Task: estimate the HSE06 hybrid DFT result for KMn₂NS (I4mm).
Answer: theoretical least direct gap 2.14 eV

Q: What does r2SCAN meta-GGA give for anatase-type ZrO2 (I41/amd)?
A: The theoretical least direct gap is 4.70 eV.
Experiment gives ZrO2 (monoclinic, P21/c) a smallest direct gap of 5.3 eV (electron energy loss spectroscopy).

Q: What does HSE06 hybrid DFT give for Bi2InO2F5 (Cm)?
A: The theoretical least direct gap is 4.04 eV.

Q: What does r2SCAN+U give for ilmenite-type ZnMnO₃?
A: The theoretical least direct gap is 2.14 eV.

Q: What does HSE06 hybrid DFT give for Lu₃SbO₆ (R3)?
A: The theoretical least direct gap is 3.91 eV.

Task: estimate the r2SCAN meta-GGA result for sodium tellurate (C2/m).
Answer: theoretical least direct gap 2.44 eV

Q: What does HSE06 hybrid DFT give for Pb₂MgTeO₆ (R3)?
A: The theoretical least direct gap is 4.38 eV.

Task: estimate the r2SCAN+U result for Li₂FeBO₄ (Pc).
Answer: theoretical least direct gap 3.27 eV